Within PET-OMAD-S (machine-learned potential), ordered CoPSe₀.₇₅S₀.₂₅ [R3, No. 146] (ε_biax = +3% in the (11-20) plane) is found to have a volume of 14.3 Å³ per atom.
Hg₂BaNa₆ [P4/mmm, No. 123] was studied in r²SCAN, where its volume equals 34.2 Å³ per atom.
ordered LiHf₀.₅Ti₀.₅PdIn [P-4m2, No. 115] was studied in r²SCAN, where its volume equals 16.4 Å³ per atom.
CaSiAs₂S₆ [R-3, No. 148] was studied in r²SCAN, where its volume equals 20.9 Å³ per atom.
tetragonal MoBaO₄ was studied in optB86b-vdW, where its volume equals 16.6 Å³ per atom. Experimentally, it has a volume of 16.67 Å³/atom (298 K, diffraction).
ordered MgI₀.₅Cl₁.₅ [P-3m1, No. 164] was studied in r²SCAN+rVV10, where its volume equals 25.9 Å³ per atom.
Within r²SCAN, NpCa₃N₄ [I4/mmm, No. 139] is found to have a volume of 14.6 Å³ per atom.
AgMnSc₂C [P4/mmm, No. 123] was studied in PET-OMat-S (machine-learned potential) (remark: not the ground state), where its volume equals 15.8 Å³ per atom.
Within r²SCAN, ordered Ba₀.₅Sr₀.₅NbO₃ [Fm-3m, No. 225] is found to have a volume of 13.5 Å³ per atom.
AgCaAsS₄ [I-4, No. 82] was studied in HSE06, where its volume equals 28.4 Å³ per atom.
Ce2TaNbN6 [P21/c] was studied in r²SCAN, where its volume equals 12.7 Å³ per atom.
Within r²SCAN+rVV10, C₁₇H₁₆N₂S₃ [P-1, No. 2] is found to have a volume of 10.3 Å³ per atom.
Within HSE06, PtMgBi₂O₆ [P2₁/c, No. 14] is found to have a volume of 12.6 Å³ per atom.
Within r²SCAN+rVV10, ordered Rb₂AgSb₀.₅As₀.₅ [Amm2, No. 38] is found to have a volume of 34.5 Å³ per atom.
Within r²SCAN+rVV10, YSmNa₂Te₄ [P2/m, No. 10] is found to have a volume of 31.6 Å³ per atom.
Within HSE06, delafossite CoPtO₂ (ε_biax = +1.2% in the (0001) plane) is found to have a volume of 10.3 Å³ per atom.
Within PBEsol, Al₂In₂NP₃ [Pmm2, No. 25] (uniaxial [010] strain of -1.5%) is found to have a volume of 19.7 Å³ per atom.
Within PBEsol, Nb₂Mg₄O₉ [P-3c1, No. 165] is found to have a volume of 10.7 Å³ per atom. In the lab, it shows a volume of 10.79 Å³/atom (diffraction).
Within rVV10, SnP [C2/m] is found to have a volume of 26.7 Å³ per atom.
Sm2Cu2In [Cmmm] was studied in PBEsol, where its volume equals 22.2 Å³ per atom.
Ba3Ag2Zn [P4/mmm] was studied in r²SCAN, where its volume equals 34.1 Å³ per atom.
AlB2-type MgB₂ was studied in r²SCAN, where its volume equals 9.6 Å³ per atom. Experimentally, it has a volume of 9.68 Å³/atom (diffraction).
Within r²SCAN, Sc4Mg3Ag3 [P4mm] is found to have a volume of 20.9 Å³ per atom.
Within r²SCAN, Mn₂FeC₆N₆ [P-31m, No. 162] is found to have a volume of 13.3 Å³ per atom.
Within r²SCAN+U, CaFe2O4-type Mn₂NaO₄ is found to have a volume of 10.1 Å³ per atom.
WLu₂O₆ [P2/c, No. 13] was studied in r²SCAN, where its volume equals 11.9 Å³ per atom. Experiment gives it a volume of 11.96 Å³/atom (300 K, diffraction).
PtPbN [P4₂/mmc, No. 131] was studied in HSE06, where its volume equals 19.0 Å³ per atom.
Within HSE06+D3, Hg4TeS3 [Pmn21] is found to have a volume of 26.9 Å³ per atom.
CaRhAsF [P4/nmm] was studied in r²SCAN, where its volume equals 16.5 Å³ per atom.
Ir₂RhFe [P4/mmm, No. 123] was studied in r²SCAN, where its volume equals 13.6 Å³ per atom.
Within r²SCAN, a random alloy of Lu0.25Sc0.75Ag4 [I4/m] is found to have a volume of 18.0 Å³ per atom.
Within r²SCAN, MoHgO₄ [C2/c, No. 15] is found to have a volume of 13.8 Å³ per atom. When it is measured, the volume is 13.58 Å³/atom (diffraction).